h-BN (P63/mmc): calculated and measured properties

Heat capacity at 300 K. Measurements give 19.85 J/(mol K) (heat capacity, h-BN, graphite-like hexagonal, 298.15 K, adiabatic calorimetry) and 19.9 J/(mol K) (heat capacity, hexagonal). Calculations give 19.8 J/(K mol BN) with r2SCAN+rVV10.

Poisson's ratio. Experiment gives 0.2 (hexagonal (h-BN)), 0.3 (hexagonal (h-BN)) and 0.23 (hexagonal). Calculations give 0.226 with rev-vdW-DF2, 0.22 with r2SCAN+rVV10, 0.221 with LDA and 0.24 with GFN1-xTB (tight binding).

C12. Measurements give 150 GPa (hexagonal), 130 GPa (hexagonal, highly oriented pyrolytic) and 169 GPa (single crystal, 300 K). Calculations give 203 GPa with r2SCAN+rVV10, 206.9 GPa with LDA, 200.4 GPa with rev-vdW-DF2 and 240 GPa with GFN1-xTB (tight binding).